Task: estimate the HSE06+D3 result for LaBiO2Se (Cmcm).
Answer: volume 18.4 A^3/atom

Q: What does r2SCAN+rVV10 give for RbBr (P63/mmc)?
A: The volume is 40.1 A^3/atom.
Measurements on RbBr (Fm-3m) find a volume of 40.65 Å³/atom (diffraction).

Q: What does r²SCAN give for B2GeNb2 (P63/mmc, No. 194)?
A: The volume is 12.4 A^3/atom.

Task: estimate the PBE result for AlBeNiSc (F-43m, No. 216).
Answer: volume 13.6 A^3/atom

Q: What does r2SCAN+rVV10 give for BiLaLu (I4/mmm, No. 139)?
A: The volume is 31.2 A^3/atom.

Q: What does r²SCAN give for K2NaGdF6 (Fm-3m)?
A: The volume is 17.1 A^3/atom.

Q: What does r2SCAN+rVV10 give for Mn3SSe2 (P-62m, No. 189)?
A: The volume is 18.5 A^3/atom.

Task: estimate the r2SCAN+U result for Na2O7V3 (P-3, No. 147).
Answer: volume 13.5 A^3/atom
Experimentally, Na2O7V3 (P31c) has a volume of 13.60 Å³/atom (diffraction).

Q: What does r²SCAN give for InGa5N6 (R3)?
A: The volume is 12.1 A^3/atom.

Task: estimate the SCC-DFTB (tight binding) result for metallic silver (Fm-3m, No. 225) (at 20 GPa).
Answer: volume 16.6 A^3/atom
Experimentally, Ag (Fm-3m) at ambient pressure has a volume of 17.05 Å³/atom (293 K, diffraction).

Q: What does PBEsol give for B3N4Sb (P-43m, No. 215)?
A: The volume is 8.3 A^3/atom.

Task: estimate the rigid-ion Morse (force field) result for α-lithium metaaluminate (R-3m, No. 166) (ε_[0001] = -4.5%, uniaxial).
Answer: volume 7.7 A^3/atom
Measurements on unstrained LiAlO2 (P41212) find a volume of 10.43 Å³/atom (345 K, diffraction).

Q: What does r²SCAN give for As2CaPt2 (P4/nmm, No. 129)?
A: The volume is 19.3 A^3/atom.

Task: estimate the r2SCAN0 result for Br2Cl5Cs3Sr2 (I4/mmm, No. 139).
Answer: volume 39.0 A^3/atom

Task: estimate the r2SCAN+rVV10 result for Ac2As2Pm3S2 (P-3m1, No. 164).
Answer: volume 29.0 A^3/atom

Task: estimate the r²SCAN result for beryllium polyphosphate (I-42d, No. 122).
Answer: volume 12.2 A^3/atom
Measurements on BeP2O6 (P21/c) find a volume of 11.51 Å³/atom (diffraction).